DFT results

We ran DFT-r2SCAN on Y2ScP2 (#127) and found that its interband ε2 (3 eV) is 12 and its interband ε2 (5 eV) is 9.2.
When CuAu-ordered copper aluminium diselenide is calculated with r2SCAN+rVV10 (remark: without LO-TO splitting), the highest zone-center phonon frequency is 377 cm-1.
When substitutional neodymium on the calcium site in anorthite (CAS2) (#2) (2i, frac. coords. 0.19 0.08 0.08, growth conditions minimizing the defect's E_form) is calculated with r2SCAN with HSE06 band edges (remark: further charges may be stable), the formation energy with Fermi level at valence band top (charge +1) is -4.07 eV and the formation energy with Fermi level at valence band top (charge -1) is 8.52 eV.
When Nb3Sb2Te5 (#217) is calculated with DFT-r2SCAN, the rms displacement along one axis at 0 K (Nb) is 0.032 Å, the rms displacement along one axis at 0 K (Sb) is 0.034 Å and the rms displacement along one axis at 0 K (Te) is 0.033 Å.
When GeSi2C2Sn (#119) is calculated with PET-OMat-S (machine-learned potential), the shear modulus (Hill average) is 71.76 GPa, the Young's modulus (Hill average) is 177.6 GPa, the elastic constant C11 is 193.5 GPa, the elastic constant C12 is 54.82 GPa, the elastic constant C13 is 80.68 GPa and the elastic constant C33 is 197.3 GPa.
We ran the RPA on formation and cohesion (on r2SCAN's orbitals) on Sc2GaP (#63) and found that its formation energy by the RPA is -1.11 eV per atom and its cohesive energy by the RPA is 4.60 eV per atom.
When Ba2CaAl2P4 (#12) (calculated at 300 K) is calculated with r2SCAN+rVV10, the lattice thermal conductivity (a) is 3.1 W/(m K), the lattice thermal conductivity (b) is 5.6 W/(m K) and the lattice thermal conductivity (c) is 2.7 W/(m K).
When Pb2MnI6 (#162) is calculated with r2SCAN+rVV10, the lowest optical phonon at the zone centre (negative if imaginary) is 13.26 cm⁻¹.
When In2Al3P5 (#160) is calculated with DFT-HSE06, the calculated smallest direct gap is 2.596 eV.
When a Pd3Cd/HfO2 gate stack is calculated with r2SCAN with HSE06 band edges (remark: a learned potential made the glass; doubtful), the hole barrier is 3.24 eV.
We ran r2SCAN+U on inverse weberite ZnFeF5·2H2O and found that its field gradient Vzz (Zn) is -4.21 ×10²¹ V/m², its field gradient's asymmetry (Zn) is 0.29, its quadrupole coupling size (Zn) is 12.4 MHz, its highest NQR line (Zn) is 3.67 MHz, its field gradient Vzz (Fe) is 2.57 ×10²¹ V/m² and its field gradient's asymmetry (Fe) is 0.19.
We ran r2SCAN+rVV10 on C16H16Br2O4S2 (#15) and found that its volume is 10.5 Å³/atom.
We ran PBEsol+DMFT on MnSi2 (manganese disilicide) (#123) and found that its largest lasting moment of a d shell in the paramagnet is 0.463 μB, its largest instantaneous moment of a d shell is 1.818 μB and its mass enhancement of the quasiparticles is 1.509.
When Ag2GeS2Te (#36) is calculated with DFT-PBEsol, the volume is 24.3 Å³/atom.
When Ti3Pt4Bi4 (#121) ((100) biaxial strain, ε = +1%) is calculated with DFT-HSE06, the calculated band gap is 0.78 eV.
When the C(111) [Fd-3m]/IrF3(0001) [R-3c] interface is calculated with r2SCAN+rVV10, the shortest distance across is 2.05 Å.
We ran r2SCAN+rVV10 on the (110) surface of MgSnSb2 (I-42d) and found that its surface energy is 0.61 J/m2.
When C2H4N2O2 (#14) is calculated with r2SCAN+rVV10, the electron mass (at 2° from a) is 1.3 m_e, the electron mass (along b) is 3.0 m_e and the electron mass (at 2° from the normal to the ab plane) is 4.9 m_e.
When K2Ni12As7 (#174) (compare: mixture) is calculated with DFT-PBEsol, the volume in PBEsol is 13.76 Å³ per atom and the formation energy in PBEsol is -0.293 eV per atom. When it is measured, the volume is 13.72 Å³/atom (diffraction).
We ran DFT-r2SCAN on Hf7SiO16 (P-1) and found that its calculated band gap with spin-orbit coupling is 4.98 eV.
When NdRu2O5 (P2/c) is calculated with DFT-r2SCAN, the density is 6.21 g/cm³, the energy above competing phases is 401 meV/atom and the states at Fermi level is 0.29 per eV per atom.
When BaNi2Sn2 (#12) is calculated with DFT-r2SCAN, the volume is 23.4 Å³/atom.
When Y3Ir2Pd (#65) is calculated with DFT-r2SCAN, the mean Bader basin volume (Y) is 14.2 Å³, the mean Bader basin volume (Ir) is 27.5 Å³ and the mean Bader basin volume (Pd) is 24.6 Å³.
When substitutional copper on the silver site in Ag2HgSnSe2Te2 (#5) (1 out of 8) is calculated with r2SCAN+rVV10 (remark: doubtful: it includes the strain energy of another functional's geometry), the substitution energy is -0.13 eV.
We ran DFT-HSE06 on C15H13N3OS2 (#2) and found that its calculated band gap is 4.07 eV.
When NbCoNiAl (#216) is calculated with SevenNet-l3i5 (machine-learned potential) (remark: without LO-TO splitting), the highest zone-center phonon frequency is 240 cm-1.
We ran DFT-r2SCAN on NaMoO3F (#11) and found that its electron density of states mass is 17 m_e, its effective density of conduction states at 300 K is 1.7e+21 per cm³, its distance to the next conduction band is 0.00 eV, its hole mass is 8.2 m_e, its hole density of states mass is 10 m_e and its effective density of valence states at 300 K is 8.4e+20 per cm³.
We ran DFT-r2SCAN on EuMoO4F (#14) (calculated at 600 K) and found that its median free path (heat carriers) is 9.6 nm, its median speed (heat carriers) is 2.4 km/s and its median lifetime (heat carriers) is 3.4 ps.
When the Th(100) [Fm-3m]/In4Se3(100) [Pnnm] interface is calculated with r2SCAN+rVV10, the shortest distance across is 2.84 Å and the interface dipole is -1.17 eV.
When Mg3SnTe4 (#13) is calculated with r2SCAN+rVV10, the energy above hull is 49 meV/atom, the cohesive energy is 3.16 eV/atom, the density is 5.27 g/cm³ and the formation energy with spin-orbit coupling is -0.783 eV/atom.
We ran r2SCAN+rVV10 on 2H-niobium ditelluride (#194) and found that its mean Bader charge (Nb) is 1.21 e and its mean Bader charge (Te) is -0.60 e.
We ran r2SCAN+rVV10 on (NOF2)(BF4) (#1) and found that its formation energy is -1.68 eV/atom.